Reported measurements

- SbF3 (Ama2, for ¹²¹Sb, at 298 K, by nuclear quadrupole resonance, for Sb): quadrupole coupling (experimental) 527.1 MHz
- Ti (P63/mmc, for ⁴⁹Ti, at room temperature, by nuclear magnetic resonance, on a powder, for Ti): quadrupole coupling (experimental) 9.25 MHz
- GaN (P63mc, for ¹⁴N, at 296 K, on a film, for N): quadrupole coupling (experimental) 0.0241 MHz
- Li2SO4 (P21/c, give or take 0.05, for ³³S, by solid-state NMR, for S): quadrupole coupling (experimental) 0.877 MHz